formula  space group  expt.  theory  remark  formation energy per atom [eV atom⁻¹]
K₂SiAsP  Ima2  -  r2SCAN  -  -0.60
ZrPtSSe₃  Pm  -  MS1  doubtful: it includes the strain energy of another functional's geometry  -0.86
Mg₃NbRh₄  Pmmm  -  r2SCAN  -  -0.58
Zn₉Mn₃(PO₄)₈  P-1  -  r2SCAN+U  -  -2.28
Cr₂InB₂  Cmmm  -  PBEsol  -  -0.21
ZrTiTe4  C2/m  -  r2SCAN+rVV10  -  -0.93
Ag₂HfTeO₆  R3  -  HSE06  -  -1.54
CuSn₃As₅  P1  -  r2SCAN+rVV10  -  -0.06
K₂TlSbTe₃  P2₁3  -  PBEsol  -  -0.56
ZnHfN₂  P3m1  -  r2SCAN  -  -1.17
Tl2SrTe2  R-3m  -  rev-vdW-DF2  -  -0.86
Pb₂AsAt  R-3m  -  r2SCAN+rVV10  -  -0.30
CuBi₃  P-1  -  r2SCAN+rVV10  -  0.05
CaScAu₄  P4/mmm  -  r2SCAN  -  -0.75
CsPdPS₄  I4/mcm  -  r2SCAN+rVV10  -  -0.74
sodium trifluorozincate (NaZnF₃)  R3c  NaZnF3 (Pnma): formation enthalpy -1341 kJ/mol, or -2.779 eV/atom (powder, 298 K, quantitative DTA of the reaction NaF + ZnF2)  HSE06  -  -2.65
Tl2SnS3  Pnma  -  r2SCAN+rVV10  -  -0.47
RuIrGe₂  P4/mmm  -  LDA  -  -0.13
silver(I) selenate (Ag₂SeO₄)  Fddd  formation enthalpy -420.5 kJ/mol (compiled standard enthalpy of formation)  r2SCAN  -  -0.54
ordered Ba₀.₅Sr₀.₅Mg₂  F-43m  -  r2SCAN  -  -0.10
NbRuCu  I4mm  -  PBEsol  -  -0.08
Rb₂PuHfTe₄  P2/m  -  r2SCAN+rVV10  -  -1.24
Bi2Te3  R-3m  Bi2Te3 (trigonal, R-3m): formation enthalpy -79 kJ/mol, or -0.164 eV/atom  vdW-DF-cx  -  -0.20
Nb4MoWC2N4  Cm  -  PET-MAD-S 1.6 (machine-learned potential)  -  -0.77
wurtzite indium monobismuthide  -  -  r2SCAN+rVV10  -  -0.03
SrLaInO₄  Pca2₁  -  HSE06  -  -2.63
YInSe₃  P2₁/m  -  r2SCAN  -  -1.42
BiMnO3  C2/c  -  LDA  -  -1.62
Cu₄GeTe₅  R-3m  -  optB88-vdW  doubtful: it includes the strain energy of another functional's geometry  0.01
Ta₃Se₄  C2/m  -  r2SCAN  -  -0.76
ordered V₃Sn₀.₇₅Si₀.₂₅  Pmmm  -  r2SCAN  -  -0.20
CaSeO4  Cmcm  CaSeO4 (phase not stated): formation enthalpy -1112.1 kJ/mol (powder, 298 K, solution calorimetry)  r2SCAN  -  -1.79